DFT results

## lepidocrocite (FeO2H) in Cmcm
r2SCAN+U results
formation energy from the elements: -1.43 eV atom⁻¹
experiment: formation enthalpy -549.6 kJ/mol, or -1.424 eV/atom (powder, 298.15 K, acid-solution calorimetry)

## Wadsley–Roth Nb$_9$O$_{21}$(PO$_4$) in I$\bar{4}$, (100) slab, top layer a half layer of O, then NbO$_2$
r²SCAN results
surface energy per unit area: 0.98 J/m2

## Mg$_3$Zr$_4$ in I4/mmm, (101) slab, 9.1 Å film
PET-MAD-S 1.6 (machine-learned potential) results
surface energy per unit area: 1.47 J/m2

## Sr$_3$Se$_2$S in Immm
r2SCAN+rVV10 results
B/G ratio: 1.51
P-wave velocity V$_P$: 4.65 km/s
transverse speed of sound: 2.76 km/s
average speed of sound: 3.05 km/s
characteristic Debye temperature Θ: 295 K
minimum lattice thermal conductivity: 0.59 W/m-K

## La3RhGa in C2/m
r²SCAN results
interband part of Im ε(ω) at a photon energy of 3 eV: 14
interband part of Im ε(ω) at a photon energy of 5 eV: 7.8

## Sr$_3$Ru$_2$O$_9$ in P$\bar{1}$
r2SCAN and HSE06 results
wavenumber of the most intense infrared band: 672 cm^-1
intensity of the strongest IR band: 903 km/mol
combined IR intensity of all vibrational modes: 8884 km/mol

## Ba$_2$Ag$_2$Au$_{15}$ in R$\bar{3}$m
r²SCAN results
unscreened plasma energy of the conduction electrons: 3.95 eV
lowest unscreened intraband plasma energy over electric-field directions: 3.63 eV
negative of the ratio of the real to the imaginary part of the permittivity at 633 nm: 1.1
solar absorptance of an opaque sample: 32 %
fraction of daylight transmitted by a 10-nm-thick film: 44 %
hyperbolic spectral bandwidth Δ(ħω): 0.00 eV

## Co$_2$PaReO$_8$ in Cmmm
HSE06 results
maximum magnitude of the atomic-sphere moment μ(Co): 2.61 Bohr magnetons